Crystal & Space group & System & Theory & Remark & Result & experimental value \\
\hline
sodium metaniobate & Pnma & - & r2SCAN meta-GGA & - & volume 12 Å³/atom & NaNbO3 (Pbcm): volume 11.92 Å³/atom (diffraction) \\
1T-palladium diselenide & - & +0.75% shear strain between [0001] and [1-100] & DFT-LDA & - & lowest optical phonon at the zone centre (negative if imaginary) 116.1 cm⁻¹ & - \\
Sc$_2$ZrN$_3$ & Immm & (103) facet, Sc$_2$ZrN$_3$-terminated, with Sc$_2$ZrN$_3$ beneath & r2SCAN meta-GGA & - & work function 2.1 eV & - \\
NaTl(SO$_4$)$_2$ & C2/m & - & r2SCAN meta-GGA & - & electrons per atom (filled shells, O 2p) 4.9; band centre from the valence band top (filled shells, O 2p) -2.87 eV & - \\
CuAuZnGeSe4 & I-4 & - & r2SCAN meta-GGA & - & lowest optical phonon at the zone centre (negative if imaginary) 14.49 cm⁻¹ & - \\
U$_2$As & P2$_1$/m & - & r2SCAN meta-GGA & - & field gradient Vzz (As) 3.31 ×10²¹ V/m²; field gradient's asymmetry (As) 0.86; quadrupole coupling size (As) 24.9 MHz; highest NQR line (As) 13.9 MHz & - \\
C$_6$H$_6$O$_7$ & P2$_1$2$_1$2$_1$ & at 1.5 GPa & DFT-LDA & doubtful & mean electron mass 5.33 m_e & - \\
MgZrPt$_2$Bi$_2$ & I-42d & at 600 K & r2SCAN meta-GGA & metallic, and in good metals electrons carry most of the heat; the lattice part leaves out scattering by electrons, so may be too high & lattice thermal conductivity 2.3 W/(m K); isotopically pure lattice thermal conductivity 2.3 W/(m K); lattice thermal conductivity in 100 nm grains 1.6 W/(m K); lattice thermal diffusivity 1.3 mm²/s; isochoric heat capacity 1.80 MJ/(m³ K); heat capacity weighted anharmonic linewidth percent of frequency 2.1 & - \\